compound  symmetry  system  expt.  functional  remark  result
NbV2O6  P42/mnm  -  -  DFT (r2SCAN)  -  D$_{calc}$ 5.10 g/cm³; cohesive energy 6.40 eV/atom; total density of states (TDOS) at E$_F$ 0.30 per eV per atom
AuCu3-type Pt$_3$Y  -  -  volume 16.84 Å³/atom (diffraction)  DFT (PBEsol)  -  V/N 16.8 Å3/atom
Heusler LiPd$_2$Ge  -  -  -  DFT (PBEsol)  without LO-TO splitting  highest phonon wavenumber at q = 0 (without LO–TO splitting) 405 cm⁻¹
ordered LiI$_{0.5}$Br$_{0.5}$  #166  -  -  r2SCAN+rVV10  -  formation energy -1.54 eV/atom
LiSbTe2  R-3m  -  -  DFT (PBE)  -  direction-averaged hole mass m$_h$ (harmonic mean) 0.618 m₀
Mg4Ni6SiP  R-3m  -  -  DFT (r2SCAN)  -  V/N 12.8 Å3/atom
CuVF$_8$  #2  -  -  r2SCAN+U  -  max. atomic moment 1.17 μ_B; spontaneous magnetization 0.00 T
In$_3$As$_2$Sb  #156  uniaxial strain ∥ [11$\bar{2}$0]: +0.75%  -  DFT (r2SCAN)  -  V/N 30.8 Å3/atom
ordered Li$_2$Hf$_{0.5}$Ti$_{0.5}$N$_2$  #10  -  -  DD-r2SCANH with spin-orbit coupling  -  computed E$_g$ 2.19 eV
MgZnSnSe$_4$  #82  -  -  G₀W₀@r2SCAN  -  bandgap calculated with G0W0 2.35 eV
alpha-NaFeO2-type SrHfN$_2$  #166  -  -  r2SCAN+rVV10  -  D$_{calc}$ 8.63 g/cm³; decomposition energy ΔE$_d$ (compound minus competing phases) -90 meV per atom; cohesive energy 6.23 eV/atom
BaIr$_2$B$_2$  #139  -  -  DFT (r2SCAN)  -  V/N 17.8 Å3/atom
Cs$_2$MnCl$_5$  #123  double counting: following, kelvin: 600  -  PBEsol+DMFT at 600 K, paramagnetic  -  E$_g$ (DMFT, paramagnetic) 0.5 eV; largest long-lived local moment along one axis in paramagnetic DMFT 4.1 μ_B; largest equal-time local moment along one axis in DMFT 4.16 μ_B
Cd$_3$Ge$_4$Te$_7$  #146  -  -  r2SCAN+rVV10  -  net spin moment 0.00 μB per atom
Ba$_6$Ni$_2$O$_9$  #148  -  -  r2SCAN+U  -  net spin moment 0.00 μB per atom
Hf$_2$TiC$_3$  #71  -  -  PET-OMAD-S (machine-learned potential)  -  bulk modulus B$_0$ 230 GPa
(010)-oriented Ba$_3$Si$_4$ surface  #71  -  -  DFT (PBE)  -  work function 1.88 eV
CuGaSSe  #156  -  CuGaSSe (I-42d): band gap 2.08 eV (experimental value quoted from Samanta)  DFT (r2SCAN)  -  computed E$_g$ 0.00 eV
rock-salt LiCl  -  (110) plane strained biaxially by +1.5%  unstrained LiCl (rock salt, Fm-3m): band gap 9.4 eV (mostly low-temperature values)  GW (G₀W₀@PBE)  -  computed E$_g$ 8.78 eV
Ti3Hf2C2N3  R3m  Cl substituting for N (site 1 of 3), 11.1% Cl  -  DFT (PBEsol)  -  DOS near E$_F$ (about ±0.4 eV) 0.305 states/eV per atom
Sc$_2$Zr$_2$MoTc$_7$  #160  -  -  DFT (LDA)  -  spin-fluctuation repulsion parameter μₛ 0.17
RbClF$_4$  #140  -  -  r2SCAN+rVV10  -  D$_{calc}$ 3.02 g/cm³; decomposition energy ΔE$_d$ (compound minus competing phases) 13 meV per atom; cohesive energy 2.54 eV/atom
CaAl$_2$C$_2$  #164  -  -  DFT (PBEsol)  -  D$_{calc}$ 3.06 g/cm³
KAuTe$_2$  #127  -  -  r2SCAN+rVV10  -  min ω$_{opt}$(Γ) 19 cm⁻¹; top of the phonon spectrum at Γ with the LO–TO correction applied 189 cm⁻¹